First-principles data

Co4ZnAl5 [P4/mmm] by r²SCAN → incompressibility 153 GPa
YNb₂Ru₃ [P4/mmm] by r²SCAN → cell volume per atom 17 Å³ per atom
MgPd2Ga2 [C2/c] by r²SCAN → electric field gradient Vzz at Mg -1.39 ×10²¹ V/m², EFG asymmetry parameter η at the Mg site 0.14, magnitude of the Mg quadrupole coupling constant 6.70 MHz, frequency of the uppermost Mg NQR line 2.00 MHz, electric field gradient Vzz at Pd -7.05 ×10²¹ V/m², EFG asymmetry parameter η at the Pd site 0.89
magnesium germanium phosphide (MgGeP₂) [I4̄2d], magnesium on the germanium site by HSE06 (remark: further charges may be stable) → (−/2−) defect level above the top of the valence band 0.61 eV, (−/2−) defect level below the bottom of the conduction band 1.50 eV
GaSn₂ [R3̄m] by r²SCAN → DOS at EF 0.43 per eV per atom
BaPt₂SnSb(100) surface [P2₁/m] by RPBE → DFT-RPBE adsorption energy E_ads of H -0.12 eV, DFT-RPBE adsorption energy E_ads of S -1.28 eV, ΔE_H* − ΔE_S* (RPBE) 1.16 eV
Zr₆Mo₃W [Amm2] by HSE06 (remark: doubtful: it includes the strain energy of another functional's geometry) → ΔHf 0.2 eV atom⁻¹
L21 Rh₂CuSn by PBEsol → density of states N(E) averaged over approximately EF ± 0.2 eV 0.400 states/eV per atom, average Fermi velocity 5.126 10⁵ m/s, Drude plasma energy ħω_p averaged over directions 4.997 eV, mean ρ0 × λ over crystal directions 13.40 10⁻¹⁶ Ω m²
V₄CoSe₈ [C2/m] by HISS → theoretical band gap 0.0 eV
Mg₅RhCu [Cmcm] by r²SCAN → ΔHf -0.1 eV atom⁻¹
Ru2CuAl [P4mm], on the lattice of Ag2CuAl by PBEsol → ρλ figure of merit for basal-plane transport 28.82 10⁻¹⁶ Ω m², ρλ product along [001] 70.93 10⁻¹⁶ Ω m²
amorphous Sb29Ge27Te36Se8 by r2SCAN+rVV10 (remark: a learned potential made the glass) → mass density 5.631 g cm⁻³, Young's modulus E 26.947 GPa, mean coordination number ⟨r⟩ 2.947, avg. bond length 2.737 Å, formation energy relative to the pure elements 0.034 eV atom⁻¹
hematite (ferric oxide) by r2SCAN+U → minimum Fe–O interatomic distance 1.95 Å
Pt3Ir on amorphous ZrO2 by r2SCAN with HSE06 band edges (remark: a learned potential made the glass; doubtful) → Schottky barrier to the valence band 2.86 eV
CrO3 [Ama2], As on Cr's site by r2SCAN+rVV10 with HSE06 band edges → ZPL for capture of a valence-band hole (initial charge state -1) 2.04 eV, lattice relaxation energy for hole capture by the -1 charge state 0.62 eV, mean energy of the phonons coupled to hole capture by a centre of charge -1 62 meV, classical energy barrier for hole capture by multiphonon emission at charge -1 0.81 eV, emission peak energy for radiative hole capture in charge state -1 1.42 eV, photoluminescence linewidth at room temperature for recombination of a valence-band hole with the defect in charge state -1 0.51 eV
W(110) bonded to HfO₂(100) (polar orthorhombic hafnia structure) by r2SCAN+rVV10 with HSE06 band edges → Schottky barrier to the conduction band 1.87 eV
TlCuAsO4 [C2/c], at 600 K by r²SCAN → median mean free path of heat-carrying phonons 1.3 nm, v_median of heat-carrying phonons 1.4 km/s, κ-weighted median phonon relaxation time 1.4 ps
BiMg2O2(PO4) [Cmcm] by a hybrid's calculation of manganese's light (HSE06 ΔSCF on r2SCAN+U's structure, scaled to measurement) → photon energy of Mn(II) emission 1.56 eV
F4̄3m GaSb(100)/I4̄2d CuInTe₂(001) heterointerface, lattice match 2 by HSE06 (remark: not checked against measurements) → Ev(GaSb) - Ev(CuInTe₂) 0.01 eV, Ec(GaSb) - Ec(CuInTe₂) -0.18 eV
BaSrMnCu₂As₂O₂ [I4mm] by r²SCAN → theoretical band gap 0.0 eV
NbNiGe₂ [P4/nmm] by r²SCAN → N_4d(EF) of Nb in states/(eV·Nb atom) 0.70, N_3d(EF) of Ni in states/(eV·Ni atom) 0.53, N_4s(EF) of Ge in states/(eV·Ge atom) 0.007, N_4p(EF) of Ge in states/(eV·Ge atom) 0.10
Ba₄AgAuO₆ [Cmcm], at 20 GPa by r²SCAN → cell volume per atom 15 Å³ per atom
Hf₂NbPb [P4₂/mmc] by r²SCAN (remark: the magnetic order is undecided) → maximum local magnetic moment 0.10 μB, magnetization 0.08 T, Fermi-level spin polarization magnitude 8 %, magnetic energy difference ΔE = E_other − EFM (lowest-energy other order) 2 meV per magnetic atom
Cr₂SnTeO₈ [Cmmm] by r2SCAN+U → conduction-band effective mass along b 0.50 mₑ, electron effective mass along a 0.66 mₑ, electron effective mass along the c axis 0.89 mₑ